First-principles data

full-Heusler Fe₂MnSi by DFT (r2SCAN) -> square root of the per-axis mean-square displacement (MSD) of Fe at 298 K 0.058 Å, square root of the per-axis mean-square displacement (MSD) of Mn at 298 K 0.056 Å, square root of the per-axis mean-square displacement (MSD) of Si at 298 K 0.062 Å
Sc₃AgGa in Cmcm by DFT (r2SCAN) -> ω_p 2.44 eV, v_F,rms 2.70 ×10⁵ m/s, interconnect figure of merit ρλ 26.1 ×10⁻¹⁶ Ω m², minimum plasma frequency 1.86 eV, Drude plasma energy (maximum over directions) 2.73 eV, electrical resistivity times electron mean free path (ρ·λ) for transport along the best axis 22.7 ×10⁻¹⁶ Ω m²
Co₅Ir₄ in I4/mmm, (101) surface by DFT (r2SCAN) -> surface energy γ 2.48 J/m^2
Pb2ZnSeTe2 in I-4m2 by hybrid DFT (HSE06) -> theoretical E_g (direct) 1.381 eV, harmonic mean of the directional hole effective masses 0.528 mₑ
(NH₄)₂V(NH₃)Cl₅ in Pnma by r²SCAN+U+rVV10 -> 3p orbital population per Cl atom (occupied states) 5.6, DOS-weighted average of E − E_VBM over occupied Cl 3p states -2.19 eV
SiTe₂ in P2₁/c by r²SCAN+rVV10 -> E_above_hull 0.0 meV atom⁻¹, cohesive energy E_c 3.36 eV atom⁻¹, calculated density 4.79 g/cm^3, heat of formation with spin-orbit effects included -0.075 eV atom⁻¹; vs expt.: SiTe2 (phase not stated): density = 4.39 g/cm³
IrSiSe in P2₁/c, (001) surface, Se-terminated, with Si beneath by DFT (r2SCAN) -> surface energy γ 1.29 J/m^2
Sc₃GaN₄ in Cmmm, under biaxial strain of -1.5% in the (010) plane by PET-OMAD-S (machine-learned potential) -> lowest optical phonon frequency at Γ (imaginary shown as negative) 68.72 1/cm
B₇N₃P₃As in Imm2, +1.6% uniaxial strain parallel to [001] by DFT (r2SCAN) -> a-axis lattice constant 2.966 Å, length of lattice vector b 2.973 Å, unit-cell parameter c 29.84 Å, calculated density 3.604 g/cm^3, mean distance to the closest neighbouring atom 1.797 Å, minimum first-shell distance around B 1.702 Å
alpha-Li₅AlO₄, O vacancy, 8c site (0.23, 0.24, 0.75) by r²SCAN with HSE06 band edges (remark: further charges may be stable) -> E_ZPL (hole capture, initial charge 0) 3.68 eV, lattice reorganization energy λ (h⁺ capture, initial q = 0) 1.17 eV, avg. phonon energy (h⁺ capture at q = 0) 74 meV, lower limit on the Huang–Rhys factor for hole capture by a center of charge 0 15.8, classical hole capture barrier from the configuration coordinate diagram (initial charge 0) 1.34 eV, PL peak position for radiative hole capture by the 0 charge state 2.51 eV
RbMgAlH₆ in Imma by r²SCAN + spin-orbit coupling -> valence-band spin splitting 0.00 meV, valence-band linear Rashba/Dresselhaus spin-splitting coefficient 0.00 eV Å, spin-splitting energy ΔE (CB) 0.00 meV, SOC-induced spin-splitting parameter α (conduction band) 0.00 eV Å
K₃CaIr₂O₉ in P6₃/mmc, 193Ir Mössbauer effect by DFT (r2SCAN) -> Ir Mössbauer shift δ (w.r.t. Ir metal) 1.31 mm/s
K₃SbO₃ in P2₁3 by DFT (r2SCAN) -> specific heat c_v at 298 K 0.534 J/(g K)
BaMn₃O₆ in C2/m by r²SCAN+U -> net magnetization 1.10 μ_B/atom
GaBr₂I in P6₃/mmc, under biaxial strain of -1.5% in the (112̄0) plane by DFT (LDA) (remark: doubtful: it relaxed to a cell whose proportions differ from the given one's by over 8%) -> strain energy 1.222 meV atom⁻¹, average in-plane stress (tensile positive) -0.303 GPa
La₂CrVS₆ in P2₁/c by DFT (r2SCAN) -> magnetic moment on the chromium atom 2.78 Bohr magnetons, magnetic moment on the vanadium atom 1.69 Bohr magnetons
Eu₃NpO₇ in P1̄ by DFT (r2SCAN) -> saturation magnetic polarisation J_s 1.34 T, DOS spin polarization at E_F 100 %
InAsS₃ in Cmc2₁, In vacancy, under the most favorable growth conditions for the defect by r²SCAN+rVV10 with HSE06 band edges (remark: further charges may be stable) -> E_form (E_F at midgap) 0.04 eV
NaMg₂GaO₄ in I4̄2m by MACE-MPA-0 (machine-learned potential) -> K_0 92 GPa
SrIn₂O₄ in Pnma, F atom occupying an O lattice site, 4c site at fractional coordinates (0.48, 0.25, 0.28), growth optimized for forming this defect by r²SCAN with HSE06 band edges (remark: further charges may be stable) -> E_form (E_F at midgap) -0.43 eV
Mg₅InSb₄ in Cm by DFT (r2SCAN) -> calculated density 4.44 g/cm^3, decomposition energy ΔE_d (compound minus competing phases) 61 meV atom⁻¹, cohesive energy E_c 2.51 eV atom⁻¹, DOS at E_F 0.12 per eV per atom
MgZnSe₂ in Pmc2₁, Zn antisite on the Se site, Wyckoff position 2b at (0.5, 0.34, 0.87), most favourable chemical potential limit for the defect by r²SCAN+rVV10 with HSE06 band edges (remark: further charges may be stable) -> E_form (E_F at midgap) 2.93 eV
CsLaZnTe₃ in Cmcm by DFT (r2SCAN) -> average volume per atom 39.8 Å3/atom; vs expt.: volume = 37.97 Å³/atom (153 K, diffraction)
Sc3NbAl8 in R3m by DFT (r2SCAN) -> interband ε_2 at 0.5 eV 54, interband ε_2 at 0.75 eV 47, interband ε_2 at 1 eV 34, interband ε_2 at 1.25 eV 36, interband ε_2 at 1.5 eV 36, interband ε_2 at 2 eV 30